Ba₂PtGa₃ (space group #25); DFT (r2SCAN); G 21.1 GPa; elastic modulus 55.2 GPa; transverse contraction ratio 0.31; D_calc 6.79 g/cm³; hydrostatic bulk modulus 47.3 GPa; universal elastic anisotropy (AU) 0.23
Ga₂GeTe (space group #122); r2SCAN+rVV10; G 33.8 GPa; elastic modulus 84.3 GPa; transverse contraction ratio 0.25; D_calc 5.39 g/cm³; hydrostatic bulk modulus 55.5 GPa; universal elastic anisotropy (AU) 0.43
LaCoAl₄Si₂ (space group #123); DFT (r2SCAN); G 69.9 GPa; elastic modulus 172 GPa; transverse contraction ratio 0.23; D_calc 4.33 g/cm³; hydrostatic bulk modulus 105 GPa; universal elastic anisotropy (AU) 0.04
Ca₂Cu₂Al (space group #15); DFT (r2SCAN); G 23.8 GPa; elastic modulus 62.1 GPa; transverse contraction ratio 0.30; D_calc 3.69 g/cm³; hydrostatic bulk modulus 52.4 GPa; universal elastic anisotropy (AU) 0.50
Sc₅AgIn₆ (space group #71); DFT (r2SCAN); G 37.6 GPa; elastic modulus 95.9 GPa; transverse contraction ratio 0.28; D_calc 6.43 g/cm³; hydrostatic bulk modulus 71.2 GPa; universal elastic anisotropy (AU) 0.36
Ba2CuZnO2Se2 (space group P3m1); DFT (r2SCAN); G 22.7 GPa; elastic modulus 59.9 GPa; transverse contraction ratio 0.32; D_calc 5.45 g/cm³; hydrostatic bulk modulus 54.7 GPa; universal elastic anisotropy (AU) 0.08
DyAgPb (space group #186); DFT (r2SCAN); G 38.5 GPa; elastic modulus 98.0 GPa; transverse contraction ratio 0.27; D_calc 10.8 g/cm³; hydrostatic bulk modulus 70.8 GPa; universal elastic anisotropy (AU) 0.24
Ti₂Te₃Se (space group #6); r2SCAN+rVV10; G 20.3 GPa; elastic modulus 49.6 GPa; transverse contraction ratio 0.22; D_calc 5.88 g/cm³; hydrostatic bulk modulus 26.1 GPa; universal elastic anisotropy (AU) 1.8
Na₆Bi₂O (space group #15); r2SCAN+rVV10; G 13 GPa; elastic modulus 33 GPa
Na8Sn4O11 (space group P1); DFT (r2SCAN); G 49 GPa; elastic modulus 122 GPa
CrOF (space group #59); r2SCAN+rVV10; G 62 GPa; elastic modulus 148 GPa
TaCoAl₂ (space group #123); DFT (r2SCAN); G 110 GPa; elastic modulus 270 GPa; transverse contraction ratio 0.23; D_calc 8.78 g/cm³; hydrostatic bulk modulus 170 GPa; universal elastic anisotropy (AU) 0.30
CaFe₃O₅ (space group #63); r2SCAN+U; G 80.2 GPa; elastic modulus 208 GPa; transverse contraction ratio 0.30; D_calc 4.95 g/cm³; hydrostatic bulk modulus 169 GPa; universal elastic anisotropy (AU) 0.07
Pd₃As₂S₈ (space group #164); r2SCAN+rVV10; G 11.2 GPa; elastic modulus 28.5 GPa; transverse contraction ratio 0.27; D_calc 3.93 g/cm³; hydrostatic bulk modulus 20.7 GPa; universal elastic anisotropy (AU) 0.33
LaAcO2Te (space group I4mm); r2SCAN+rVV10; G 36 GPa; elastic modulus 93 GPa
La₈GeAs₃Te₄ (space group #166); r2SCAN+rVV10; G 36.3 GPa; elastic modulus 91.7 GPa; transverse contraction ratio 0.26; D_calc 6.28 g/cm³; hydrostatic bulk modulus 64.3 GPa; universal elastic anisotropy (AU) 1.6
Fe₅CoAl₆ (space group #10); DFT (r2SCAN); G 76 GPa; elastic modulus 187 GPa
Sn8SeS7 (space group R3); r2SCAN+rVV10; G 9 GPa; elastic modulus 24 GPa
BiMnS2Cl (space group Pnma); DFT (r2SCAN); G 25 GPa; elastic modulus 62 GPa
NbMn₂Ni₉ (space group #123); DFT (r2SCAN); G 99.8 GPa; elastic modulus 256 GPa; transverse contraction ratio 0.29; D_calc 8.78 g/cm³; hydrostatic bulk modulus 199 GPa; universal elastic anisotropy (AU) 0.75
YbCoGa₅ (space group #123); DFT (r2SCAN); G 64.0 GPa; elastic modulus 156 GPa; transverse contraction ratio 0.22; D_calc 8.33 g/cm³; hydrostatic bulk modulus 92.5 GPa; universal elastic anisotropy (AU) 0.08
Ni₂InSbO₆ (space group #146); DFT (r2SCAN); G 82 GPa; elastic modulus 214 GPa
FeSnF₆ (space group #2); r2SCAN+U; G 20 GPa; elastic modulus 47 GPa
Ba2Sr2Ga3Al3O12Te (space group P23); DFT (r2SCAN); G 33 GPa; elastic modulus 88 GPa
cubic gallium antimonide; DFT (r2SCAN); G 35 GPa; elastic modulus 86 GPa [expt.: shear modulus 34.2 GPa (isotropic average of measured elastic constants), Young's modulus 88 GPa (zincblende, isotropic polycrystal average)]
Sr₂Rh₉B₆ (space group #191); DFT (r2SCAN); G 97.0 GPa; elastic modulus 250 GPa; transverse contraction ratio 0.29; D_calc 8.23 g/cm³; hydrostatic bulk modulus 194 GPa; universal elastic anisotropy (AU) 0.15
Sc₂Co₂Si₂C (space group #12); DFT (r2SCAN); G 89.6 GPa; elastic modulus 226 GPa; transverse contraction ratio 0.26; D_calc 4.86 g/cm³; hydrostatic bulk modulus 156 GPa; universal elastic anisotropy (AU) 0.23
Zr2TiS3Cl3 (space group P21/m); r2SCAN+rVV10; G 18 GPa; elastic modulus 45 GPa
TiMoIr₆ (space group #123); DFT (r2SCAN); G 229 GPa; elastic modulus 562 GPa; transverse contraction ratio 0.23; D_calc 18.8 g/cm³; hydrostatic bulk modulus 342 GPa; universal elastic anisotropy (AU) 0.28
MgNi₄CoO₈ (space group #2); r2SCAN+U; G 88.5 GPa; elastic modulus 223 GPa; transverse contraction ratio 0.26; D_calc 5.31 g/cm³; hydrostatic bulk modulus 154 GPa; universal elastic anisotropy (AU) 0.20
anti-post-perovskite V₃PN; DFT (r2SCAN); G 121 GPa; elastic modulus 312 GPa
CaFe3Ti4O12 (space group Im-3); r2SCAN+U; G 113 GPa; elastic modulus 288 GPa